Calculated properties

At the r2SCAN meta-GGA level, Nb₃HfP₄ (Pm-3m, No. 221) shows a density of 7.240 g/cm³, a mean distance to the nearest neighbour of 2.554 Å, a lattice constant a of 5.108 Å and a mean distance from the Nb site to its 6 nearest neighbours of 2.554 Å. At the vdW-DF3-opt2 level, MnP-type PtGe (Pnma, No. 62) shows a volume of 17 Å³ per atom. Measurements on it find a volume of 16.08 Å³/atom (diffraction). According to HSE06 hybrid DFT, PbBeNa₂P₂ (P3m1, No. 156) (biaxial ε_∥ = -3%, (0001) plane) has a volume of 21 Å³ per atom. According to r2SCAN+D3(BJ), BeS (P-3m1) (-2% biaxial strain in the (0001) plane) has a volume of 15 Å³ per atom. At the HSE06+D3(BJ) level, V₂CSe₂ (R-3m, No. 166) shows a calculated band gap of 0.0 eV. According to HSE06 hybrid DFT, TeS₂ (P-3m1, No. 164) has a calculated band gap of 0.7 eV. At the HISS level, SnPbIn₂Rb₂ (P4mm, No. 99) shows a shear modulus (Hill average) of 8.75 GPa, a Young's modulus (Hill average) of 22.55 GPa, an elastic constant C11 of 37.88 GPa, an elastic constant C12 of 22.36 GPa, an elastic constant C13 of 8.00 GPa and an elastic constant C33 of 21.36 GPa. According to r2SCAN meta-GGA, Ni₄Sr₂SbAs₃ (P-4m2, No. 115) has a states at Fermi level with spin-orbit coupling of 0.61 per eV per atom. At the r2SCAN+rVV10 level, ordered Sn₀.₂₅Ge₀.₇₅Se (Pmn2₁, No. 31) shows a hole density of states mass of 0.96 m_e, an effective density of valence states at 300 K of 2.4e+19 per cm³ and a distance to the next valence band of 0.45 eV. According to r2SCAN meta-GGA, a substitutional W impurity at the Nb site (site 4 of 4) in Nb₄Ta₂C₃ (Cm, No. 8) (sublattice concentration 1/12) has a lattice constant a of 11.28 Å, a lattice constant b of 3.118 Å, a lattice constant c of 7.326 Å, a mean distance from the doped site to its 3 nearest neighbours of 2.154 Å and a change in volume per atom of -0.785 %. At the r2SCAN+rVV10 level, Pb₂ZrTiO₆(100) [perovskite (110)] grown on TmOI(001) shows a shortest distance across of 3.26 Å. At the HSE06 hybrid DFT level, PtCaGe₂Si (I4mm, No. 107) shows a calculated band gap of 0.0 eV. At the r2SCAN+rVV10 level, C₁₄H₈CuN₆O₂ (P-1, No. 2) shows a magnetic moment of 0.0 μB per atom. According to r2SCAN meta-GGA, Fe₈WZr₃ (R3m, No. 160) has a site moments (W) of 0.24 μB. At the r2SCAN meta-GGA level, Cr₄GaCuS₈ (F-43m, No. 216) (600 K) shows a cubic forces at classical thermal displacements percent of harmonic of 23, a four phonon percent of heat carrying phonons scattering of 11 and a tunnelling percent of conductivity of 4. According to SevenNet-0 (machine-learned potential), Ga₄PNSb₂ (Pmm2, No. 25) (remark: doubtful: it relaxed to a cell whose proportions differ from the given one's by over 8%) has a lowest optical phonon at the zone centre (negative if imaginary) of 32.36 cm⁻¹. According to r2SCAN+SOC, conduction electrons in InLiP₂O₇ (P2₁, No. 4) has a highest power factor over relaxation time (300 K) of 3.1 ×10¹⁰ W/(m K² s), a highest power factor over relaxation time (600 K) of 8.4 ×10¹⁰ W/(m K² s) and a highest power factor over relaxation time (900 K) of 15 ×10¹⁰ W/(m K² s). At the HSE06 hybrid DFT level, Al₂AuAg (P-1, No. 2) (2/2 SL) shows a density of states within about 0.4 eV of the Fermi level of 0.185 states/eV per atom. At the PBEsol+DMFT level, FeO₂ (P4₂nm, No. 102) (+1.6% uniaxial deformation along [100], cell otherwise fixed) shows a calculated band gap of 0.0 eV. According to derived from HSE06, and from the study of self-trapping (r2SCAN, with the carrier's self-interaction removed), with any spin-orbit correction, RbKTiO₄ (Cc, No. 9) has a calculated band gap, with any spin-orbit shift, less the depth of the self-trapped hole's level of 2.18 eV. According to MS1, Zn₂BeMnO₄ (I-42m, No. 121) (uniaxial strain ε = -0.8% along [110]) has a magnetic moment of 0.6 μB per atom. At the r2SCAN meta-GGA level, CaP (P-62m, No. 189) (600 K) shows a frequency below which heat is carried in 100 nm grains (50%) of 112 cm-1 and a frequency below which heat is carried in 100 nm grains (90%) of 206 cm-1. According to r2SCAN meta-GGA, InCuLa₂Se₅ (Cmc2₁, No. 36) has a shear modulus of 30.1 GPa, a Young's modulus of 79.1 GPa, a Poisson ratio of 0.31, a density of 6.42 g/cm³, a hydrostatic bulk modulus of 69.9 GPa and a universal anisotropy index of 0.12. At the r2SCAN with HSE06 band edges level, Ag₃Sn on top of ZnO(10-10) (remark: this method failed its lab check) shows an electron barrier of 0.03 eV and a hole barrier of 2.47 eV. According to r2SCAN meta-GGA, RbFr₅F₆ (C2/m, No. 12) has a nearest neighbours (Rb–F) of 2.90 Å and a nearest neighbours (Fr–F) of 3.02 Å. At the GGA-PBEsol level, a neutral Zn-on-Te antisite in La5Zn2Te (I4/mcm) (32-atom cell) shows a density of states within about 0.4 eV of the Fermi level of 1.209 states/eV per atom. According to r2SCAN shifted to the HSE06 gap+SOC, BiCsS₂ (R-3m, No. 166) has a refractive index at long wavelengths of 2.83, an electronic permittivity of 8.01, a refractive index at 589 nm of 3.51, a birefringence at long wavelengths of 0.252, a birefringence at 589 nm of 0.596 and an onset of direct absorption at 1 per μm of 1.94 eV. According to r2SCAN+U, Mo7Si15BAsO48 (P1) has a bulk modulus of 112 GPa. At the r2SCAN with HSE06 band edges level, a missing O atom in ErNaO₂ (C2/c, No. 15) (Wyckoff site 8f, x = 0.21, y = 0.44, z = 0.21, optimal growth conditions for forming this defect) shows a formation energy with Fermi level in mid gap of 0.85 eV. At the HSE06 hybrid DFT level, the (60-1) face of Bi₂SrO₄ (C2/m, No. 12) (outermost layer Bi, subsurface O (out of 4 O), half a plane of O, Bi, Sr, Bi, half a plane of O, 3 O (out of 4 O), Bi and Sr, from the bulk band edges) shows a surface ionization energy of 5.5 eV. At the r2SCAN meta-GGA level, Zr₃Ge₄ (Cmcm, No. 63) (biaxial ε_∥ = -1%, (100) plane) shows a volume of 19 Å³ per atom. At the r2SCAN meta-GGA level, SnBaAs₂ (C2/c, No. 15) shows a formation energy of -0.8 eV per atom.